When Pt4Cu3 in R3 is calculated with DFT-r2SCAN, the modulus of rigidity is 63.2 GPa, the Young's modulus E is 173 GPa, the ν is 0.37, the crystallographic density D_x is 16.6 g/cc, the bulk modulus is 222 GPa and the universal anisotropy index A^U is 0.89.
When HfCuGaGe in P4/nmm is calculated with DFT-r2SCAN, the modulus of rigidity is 72.6 GPa, the Young's modulus E is 182 GPa, the ν is 0.26, the crystallographic density D_x is 9.89 g/cc, the bulk modulus is 123 GPa and the universal anisotropy index A^U is 0.31.
We ran DFT-r2SCAN on monoclinic SnGa₃Rh₂Ca₂ in #8 and found that its modulus of rigidity is 33.4 GPa, its Young's modulus E is 85.8 GPa, its ν is 0.28, its crystallographic density D_x is 6.44 g/cc, its bulk modulus is 61.0 GPa and its universal anisotropy index A^U is 1.1.
We ran DFT-r2SCAN on HfTiIn2 in P4/mmm and found that its modulus of rigidity is 61.7 GPa, its Young's modulus E is 154 GPa, its ν is 0.25, its crystallographic density D_x is 9.33 g/cc, its bulk modulus is 101 GPa and its universal anisotropy index A^U is 0.41.
When AgAu2Zn4 in R-3m is calculated with DFT-r2SCAN, the modulus of rigidity is 23.6 GPa, the Young's modulus E is 65.9 GPa, the ν is 0.40, the crystallographic density D_x is 10.9 g/cc, the bulk modulus is 107 GPa and the universal anisotropy index A^U is 1.0.
We ran r2SCAN+rVV10 on KNa2ErI6 in C2 and found that its modulus of rigidity is 7 GPa and its Young's modulus E is 17 GPa.
When monoclinic Zn₃Co₄Nb₂ in #12 is calculated with DFT-r2SCAN, the modulus of rigidity is 75.3 GPa, the Young's modulus E is 196 GPa, the ν is 0.30, the crystallographic density D_x is 8.64 g/cc, the bulk modulus is 164 GPa and the universal anisotropy index A^U is 1.9.
When NdPdP in P63/mmc is calculated with DFT-r2SCAN, the modulus of rigidity is 51.7 GPa, the Young's modulus E is 135 GPa, the ν is 0.31, the crystallographic density D_x is 7.72 g/cc, the bulk modulus is 114 GPa and the universal anisotropy index A^U is 0.14.
When monoclinic CrMn₂I₄Br₂ in #12 is calculated with DFT-r2SCAN, the modulus of rigidity is 7 GPa and the Young's modulus E is 17 GPa.
As measured, VEuO4 (I41/a) has a bulk modulus of 135 GPa (powder, high-pressure XRD in methanol-ethanol-water). When scheelite VEuO₄ is calculated with DFT-r2SCAN, the modulus of rigidity is 58.6 GPa, the Young's modulus E is 154 GPa, the ν is 0.31, the crystallographic density D_x is 5.99 g/cc, the bulk modulus is 138 GPa and the universal anisotropy index A^U is 0.35.
We ran DFT-r2SCAN on Hf3FeCo8 in R3m and found that its modulus of rigidity is 78 GPa and its Young's modulus E is 205 GPa.
When tetragonal IrInO₄ in #109 is calculated with DFT-r2SCAN, the modulus of rigidity is 64.2 GPa, the Young's modulus E is 174 GPa, the ν is 0.36, the crystallographic density D_x is 8.72 g/cc and the bulk modulus is 203 GPa.
When cubic InPd₆Y₁₂ in #204 is calculated with DFT-r2SCAN, the modulus of rigidity is 24.6 GPa, the Young's modulus E is 65.3 GPa, the ν is 0.33, the crystallographic density D_x is 6.09 g/cc, the bulk modulus is 62.6 GPa and the universal anisotropy index A^U is 0.14.
We ran r2SCAN+rVV10 on cubic NbTl₃S₄ in #217 and found that its modulus of rigidity is 6.8 GPa, its Young's modulus E is 18.9 GPa, its ν is 0.39, its crystallographic density D_x is 6.22 g/cc, its bulk modulus is 27.8 GPa and its universal anisotropy index A^U is 11.
When orthorhombic NiGe₂ in #64 is calculated with DFT-r2SCAN, the modulus of rigidity is 50.5 GPa, the Young's modulus E is 133 GPa, the ν is 0.32, the crystallographic density D_x is 7.62 g/cc, the bulk modulus is 124 GPa and the universal anisotropy index A^U is 0.80.
We ran DFT-r2SCAN on orthorhombic SnZnCaO₄ in #74 and found that its modulus of rigidity is 30.5 GPa, its Young's modulus E is 85.1 GPa, its ν is 0.39, its crystallographic density D_x is 5.18 g/cc, its bulk modulus is 134 GPa and its universal anisotropy index A^U is 4.9.
When tetragonal Al₁₂Sr in #139 is calculated with DFT-r2SCAN, the modulus of rigidity is 32.2 GPa, the Young's modulus E is 84.4 GPa, the ν is 0.31, the crystallographic density D_x is 2.90 g/cc, the bulk modulus is 73.9 GPa and the universal anisotropy index A^U is 0.30.
When orthorhombic GaLiRb₂As₂ in #72 is calculated with r2SCAN+rVV10, the modulus of rigidity is 15.5 GPa, the Young's modulus E is 38.7 GPa, the ν is 0.25, the crystallographic density D_x is 4.15 g/cc, the bulk modulus is 25.7 GPa and the universal anisotropy index A^U is 0.97.
When tetragonal AuPdV₃ in #107 is calculated with DFT-r2SCAN, the modulus of rigidity is 51.0 GPa, the Young's modulus E is 138 GPa, the ν is 0.35, the crystallographic density D_x is 10.4 g/cc, the bulk modulus is 155 GPa and the universal anisotropy index A^U is 1.4.
When orthorhombic SnIn₂Sr₃ in #65 is calculated with DFT-r2SCAN, the modulus of rigidity is 17.8 GPa, the Young's modulus E is 45.0 GPa, the ν is 0.27, the crystallographic density D_x is 5.08 g/cc and the bulk modulus is 31.7 GPa.
We ran r2SCAN+rVV10 on Ba6CuN2 in C2/m and found that its modulus of rigidity is 7.4 GPa, its Young's modulus E is 18.7 GPa, its ν is 0.26, its crystallographic density D_x is 4.18 g/cc, its bulk modulus is 11.1 GPa and its universal anisotropy index A^U is 2.0.
We ran DFT-r2SCAN on orthorhombic In₅CuNiLa in #44 and found that its modulus of rigidity is 34.6 GPa, its Young's modulus E is 90.0 GPa, its ν is 0.30, its crystallographic density D_x is 7.94 g/cc, its bulk modulus is 74.5 GPa and its universal anisotropy index A^U is 0.19.
When ZnScAlS4 in Imma is calculated with DFT-r2SCAN, the modulus of rigidity is 40.5 GPa, the Young's modulus E is 105 GPa, the ν is 0.30, the crystallographic density D_x is 3.26 g/cc, the bulk modulus is 86.4 GPa and the universal anisotropy index A^U is 0.64.
We ran DFT-r2SCAN on triclinic Ni₄Ge₅Te₃ in #2 and found that its modulus of rigidity is 37 GPa and its Young's modulus E is 99 GPa.